compound  symmetry  case  functional  volume per atom [Å³ per atom]  expt.
AlLaCaSi  Amm2, No. 38  -  r2SCAN  26.9  -
PbSi7C3Ge5  R3m, No. 160  at 8 GPa  HSE06  16.8  -
PdTe2  C2/m, No. 12  -  r2SCAN+rVV10  25.1  PdTe2 (P-3m1): volume 23.90 Å³/atom (113 K, diffraction)
La2CoRu  P21/m  -  r2SCAN  24.8  -
TiTa6Nb  Amm2  -  r2SCAN  17.9  -
MgAlO(PO4)  P21/c  -  r2SCAN  12.1  -
InAgFr2Cl6  Fm-3m, No. 225  -  r2SCAN  29.6  -
In3(PO4)2  I-43d  -  r2SCAN  13.4  volume 13.34 Å³/atom (293 K, diffraction)
IrCo2P3I5F9  C2, No. 5  -  r2SCAN  26.7  -
CaI2  R-3m, No. 166  -  rev-vdW-DF2  40.2  -
ordered K0.5Na0.5TaO3  Amm2, No. 38  at 7.5 GPa  PET-OMat-S (machine-learned potential)  12.4  -
In6N4PAs  P3m1, No. 156  -  r2SCAN  19.0  -
GaIn5Sb6  C222, No. 21  -  PBEsol  33.6  -
TaInO3  C2/m, No. 12  -  r2SCAN  17.0  -
Ta3NbRu2  Amm2  -  optB86b-vdW  16.5  -
Li3FrI4  Pm, No. 6  -  r2SCAN+rVV10  36.4  -